Ni(BF4)2 [No. 15] was studied in r²SCAN+U+rVV10, where its C_V,m at 50 K equals 43 J/(mol K), its C_V,m at 100 K equals 87 J/(mol K), its C_V,m at 200 K equals 148 J/(mol K), its C_V,m at 298 K equals 187 J/(mol K), its C_V,m at 600 K equals 240 J/(mol K) and its C_V,m at 1000 K equals 260 J/(mol K).
Within DFT-r2SCAN, CaZn2 [No. 194] is found to have a C_V,m at 50 K of 28.8 J/(mol K), a C_V,m at 100 K of 55.8 J/(mol K), a C_V,m at 200 K of 69.0 J/(mol K), a C_V,m at 298 K of 72.3 J/(mol K), a C_V,m at 600 K of 74.1 J/(mol K) and a C_V,m at 1000 K of 74.7 J/(mol K).
Within DFT-r2SCAN, GdBiO4 [No. 14] is found to have a C_V,m at 50 K of 24.0 J/(mol K), a C_V,m at 100 K of 56.4 J/(mol K), a C_V,m at 200 K of 99.0 J/(mol K), a C_V,m at 298 K of 120.6 J/(mol K), a C_V,m at 600 K of 141.0 J/(mol K) and a C_V,m at 1000 K of 146.4 J/(mol K).
BiZnInS4 [Imma] was studied in DFT-r2SCAN, where its C_V,m at 50 K equals 52.5 J/(mol K), its C_V,m at 100 K equals 106.4 J/(mol K), its C_V,m at 200 K equals 150.5 J/(mol K), its C_V,m at 298 K equals 163.1 J/(mol K), its C_V,m at 600 K equals 171.5 J/(mol K) and its C_V,m at 1000 K equals 173.6 J/(mol K).
Within DFT-r2SCAN, PbFCl-type gadolinium oxychloride (GdOCl) is found to have a C_V,m at 50 K of 17.1 J/(mol K), a C_V,m at 100 K of 37.5 J/(mol K), a C_V,m at 200 K of 57.3 J/(mol K), a C_V,m at 298 K of 65.1 J/(mol K), a C_V,m at 600 K of 72.0 J/(mol K) and a C_V,m at 1000 K of 73.8 J/(mol K).
Y4N2Te2S [No. 12] was studied in DFT-r2SCAN, where its C_V,m at 50 K equals 60.3 J/(mol K), its C_V,m at 100 K equals 124.2 J/(mol K), its C_V,m at 200 K equals 178.2 J/(mol K), its C_V,m at 298 K equals 198.9 J/(mol K), its C_V,m at 600 K equals 216.9 J/(mol K) and its C_V,m at 1000 K equals 221.4 J/(mol K).
Within DFT-r2SCAN, Ti2(PO4)3 [No. 167] is found to have a C_V,m at 50 K of 42 J/(mol K), a C_V,m at 100 K of 114 J/(mol K), a C_V,m at 200 K of 221 J/(mol K), a C_V,m at 298 K of 282 J/(mol K), a C_V,m at 600 K of 369 J/(mol K) and a C_V,m at 1000 K of 401 J/(mol K).
Within DFT-r2SCAN, BiScO4 [No. 13] is found to have a C_V,m at 50 K of 15.6 J/(mol K), a C_V,m at 100 K of 45.0 J/(mol K), a C_V,m at 200 K of 91.8 J/(mol K), a C_V,m at 298 K of 115.8 J/(mol K), a C_V,m at 600 K of 139.8 J/(mol K) and a C_V,m at 1000 K of 145.8 J/(mol K).
Within DFT-r2SCAN, YC2 (yttrium dicarbide) [No. 12] is found to have a C_V,m at 50 K of 6.9 J/(mol K), a C_V,m at 100 K of 21.6 J/(mol K), a C_V,m at 200 K of 42.6 J/(mol K), a C_V,m at 298 K of 52.8 J/(mol K), a C_V,m at 600 K of 65.4 J/(mol K) and a C_V,m at 1000 K of 70.5 J/(mol K).
CaNbO4 [P-1] was studied in DFT-r2SCAN, where its C_V,m at 50 K equals 15.6 J/(mol K), its C_V,m at 100 K equals 46.2 J/(mol K), its C_V,m at 200 K equals 90.0 J/(mol K), its C_V,m at 298 K equals 112.8 J/(mol K), its C_V,m at 600 K equals 137.4 J/(mol K) and its C_V,m at 1000 K equals 145.2 J/(mol K).
LaMg2ZnP3 [No. 194] was studied in DFT-r2SCAN, where its C_V,m at 50 K equals 37.1 J/(mol K), its C_V,m at 100 K equals 90.3 J/(mol K), its C_V,m at 200 K equals 142.1 J/(mol K), its C_V,m at 298 K equals 158.2 J/(mol K), its C_V,m at 600 K equals 170.1 J/(mol K) and its C_V,m at 1000 K equals 172.9 J/(mol K).
MgS2O6F2 (magnesium fluorosulfate) [No. 147] was studied in r²SCAN+rVV10, where its C_V,m at 50 K equals 37 J/(mol K), its C_V,m at 100 K equals 81 J/(mol K), its C_V,m at 200 K equals 139 J/(mol K), its C_V,m at 298 K equals 176 J/(mol K), its C_V,m at 600 K equals 232 J/(mol K) and its C_V,m at 1000 K equals 256 J/(mol K).
GeVO4 [No. 109] was studied in r²SCAN+U, where its C_V,m at 50 K equals 6.0 J/(mol K), its C_V,m at 100 K equals 29.4 J/(mol K), its C_V,m at 200 K equals 76.8 J/(mol K), its C_V,m at 298 K equals 105.0 J/(mol K), its C_V,m at 600 K equals 135.6 J/(mol K) and its C_V,m at 1000 K equals 144.0 J/(mol K).
ZnBeSe2 [No. 115] was studied in DFT-r2SCAN, where its C_V,m at 50 K equals 23.2 J/(mol K), its C_V,m at 100 K equals 51.2 J/(mol K), its C_V,m at 200 K equals 77.6 J/(mol K), its C_V,m at 298 K equals 88.0 J/(mol K), its C_V,m at 600 K equals 96.4 J/(mol K) and its C_V,m at 1000 K equals 98.4 J/(mol K).
Within r²SCAN+U, AlWO4 [No. 14] is found to have a C_V,m at 50 K of 9.6 J/(mol K), a C_V,m at 100 K of 31.8 J/(mol K), a C_V,m at 200 K of 76.8 J/(mol K), a C_V,m at 298 K of 105.0 J/(mol K), a C_V,m at 600 K of 135.0 J/(mol K) and a C_V,m at 1000 K of 144.0 J/(mol K).
D024 TiPt3 [No. 194] was studied in DFT-r2SCAN, where its C_V,m at 50 K equals 35.6 J/(mol K), its C_V,m at 100 K equals 71.6 J/(mol K), its C_V,m at 200 K equals 91.2 J/(mol K), its C_V,m at 298 K equals 95.6 J/(mol K), its C_V,m at 600 K equals 98.8 J/(mol K) and its C_V,m at 1000 K equals 99.2 J/(mol K).
Within DFT-r2SCAN, LiRhS2 [P-3m1] is found to have a C_V,m at 50 K of 10.8 J/(mol K), a C_V,m at 100 K of 40.8 J/(mol K), a C_V,m at 200 K of 76.0 J/(mol K), a C_V,m at 298 K of 88.0 J/(mol K), a C_V,m at 600 K of 96.8 J/(mol K) and a C_V,m at 1000 K of 98.8 J/(mol K).
MgGa2Te4 [I-42m] was studied in r²SCAN+rVV10, where its C_V,m at 50 K equals 73.5 J/(mol K), its C_V,m at 100 K equals 124.6 J/(mol K), its C_V,m at 200 K equals 158.2 J/(mol K), its C_V,m at 298 K equals 166.6 J/(mol K), its C_V,m at 600 K equals 172.9 J/(mol K) and its C_V,m at 1000 K equals 173.6 J/(mol K).
PrCuIn [P-62m] was studied in DFT-r2SCAN, where its C_V,m at 50 K equals 37.2 J/(mol K), its C_V,m at 100 K equals 61.2 J/(mol K), its C_V,m at 200 K equals 71.1 J/(mol K), its C_V,m at 298 K equals 73.2 J/(mol K), its C_V,m at 600 K equals 74.4 J/(mol K) and its C_V,m at 1000 K equals 74.7 J/(mol K).
Within DFT-r2SCAN, KNdW2O8 (potassium neodymium tungstate) [No. 12] is found to have a C_V,m at 50 K of 46 J/(mol K), a C_V,m at 100 K of 108 J/(mol K), a C_V,m at 200 K of 186 J/(mol K), a C_V,m at 298 K of 227 J/(mol K), a C_V,m at 600 K of 275 J/(mol K) and a C_V,m at 1000 K of 289 J/(mol K).
Within DFT-r2SCAN, Nb2Ru3Ge2 [No. 160] is found to have a C_V,m at 50 K of 31.5 J/(mol K), a C_V,m at 100 K of 98.7 J/(mol K), a C_V,m at 200 K of 149.1 J/(mol K), a C_V,m at 298 K of 162.4 J/(mol K), a C_V,m at 600 K of 171.5 J/(mol K) and a C_V,m at 1000 K of 173.6 J/(mol K).
Within r²SCAN+rVV10, ZrTe3 (zirconium tritelluride) [No. 11] is found to have a C_V,m at 50 K of 46.4 J/(mol K), a C_V,m at 100 K of 78.0 J/(mol K), a C_V,m at 200 K of 93.2 J/(mol K), a C_V,m at 298 K of 96.8 J/(mol K), a C_V,m at 600 K of 99.2 J/(mol K) and a C_V,m at 1000 K of 99.6 J/(mol K).
Ga2TeSeS [Cc] was studied in r²SCAN+rVV10, where its C_V,m at 50 K equals 43.5 J/(mol K), its C_V,m at 100 K equals 78.5 J/(mol K), its C_V,m at 200 K equals 107.5 J/(mol K), its C_V,m at 298 K equals 116.0 J/(mol K), its C_V,m at 600 K equals 122.5 J/(mol K) and its C_V,m at 1000 K equals 124.0 J/(mol K).
Within DFT-r2SCAN, HfMn2 [No. 194] is found to have a C_V,m at 50 K of 17.7 J/(mol K), a C_V,m at 100 K of 45.3 J/(mol K), a C_V,m at 200 K of 64.8 J/(mol K), a C_V,m at 298 K of 70.2 J/(mol K), a C_V,m at 600 K of 73.5 J/(mol K) and a C_V,m at 1000 K of 74.4 J/(mol K).
Within r²SCAN+U, Ba2LaMoO6 [P21/c] is found to have a C_V,m at 50 K of 60 J/(mol K), a C_V,m at 100 K of 120 J/(mol K), a C_V,m at 200 K of 184 J/(mol K), a C_V,m at 298 K of 212 J/(mol K), a C_V,m at 600 K of 238 J/(mol K) and a C_V,m at 1000 K of 245 J/(mol K).
Within DFT-r2SCAN, Gd2HfO5 [Cmcm] is found to have a C_V,m at 50 K of 31.2 J/(mol K), a C_V,m at 100 K of 75.2 J/(mol K), a C_V,m at 200 K of 132.8 J/(mol K), a C_V,m at 298 K of 160.8 J/(mol K), a C_V,m at 600 K of 188.0 J/(mol K) and a C_V,m at 1000 K of 195.2 J/(mol K).
Within r²SCAN+U, K2TiF5 [No. 62] is found to have a C_V,m at 50 K of 48.8 J/(mol K), a C_V,m at 100 K of 104.8 J/(mol K), a C_V,m at 200 K of 155.2 J/(mol K), a C_V,m at 298 K of 175.2 J/(mol K), a C_V,m at 600 K of 192.8 J/(mol K) and a C_V,m at 1000 K of 196.8 J/(mol K).
CdBeSe2 [Pna21] was studied in DFT-r2SCAN, where its C_V,m at 50 K equals 30.0 J/(mol K), its C_V,m at 100 K equals 56.4 J/(mol K), its C_V,m at 200 K equals 79.6 J/(mol K), its C_V,m at 298 K equals 88.8 J/(mol K), its C_V,m at 600 K equals 96.8 J/(mol K) and its C_V,m at 1000 K equals 98.8 J/(mol K).
Within DFT-r2SCAN, half-Heusler DyNiSb is found to have a C_V,m at 50 K of 25.2 J/(mol K), a C_V,m at 100 K of 53.7 J/(mol K), a C_V,m at 200 K of 68.7 J/(mol K), a C_V,m at 298 K of 72.0 J/(mol K), a C_V,m at 600 K of 74.1 J/(mol K) and a C_V,m at 1000 K of 74.7 J/(mol K).
Pb2CdTeO6 [No. 15] was studied in DFT-r2SCAN, where its C_V,m at 50 K equals 61 J/(mol K), its C_V,m at 100 K equals 113 J/(mol K), its C_V,m at 200 K equals 175 J/(mol K), its C_V,m at 298 K equals 206 J/(mol K), its C_V,m at 600 K equals 236 J/(mol K) and its C_V,m at 1000 K equals 244 J/(mol K).
Ba2Si (dibarium silicide) [No. 62] was studied in DFT-r2SCAN, where its C_V,m at 50 K equals 41.7 J/(mol K), its C_V,m at 100 K equals 60.9 J/(mol K), its C_V,m at 200 K equals 70.8 J/(mol K), its C_V,m at 298 K equals 72.9 J/(mol K), its C_V,m at 600 K equals 74.4 J/(mol K) and its C_V,m at 1000 K equals 74.7 J/(mol K).
CePO4 (cerium phosphate) [No. 180] was studied in r²SCAN+U, where its C_V,m at 50 K equals 19.8 J/(mol K), its C_V,m at 100 K equals 48.6 J/(mol K), its C_V,m at 200 K equals 82.2 J/(mol K), its C_V,m at 298 K equals 102.0 J/(mol K), its C_V,m at 600 K equals 130.8 J/(mol K) and its C_V,m at 1000 K equals 141.6 J/(mol K). Experimentally, CePO4 (P21/c) has a heat capacity of 106.4 J/(mol K) (298 K, calorimetry).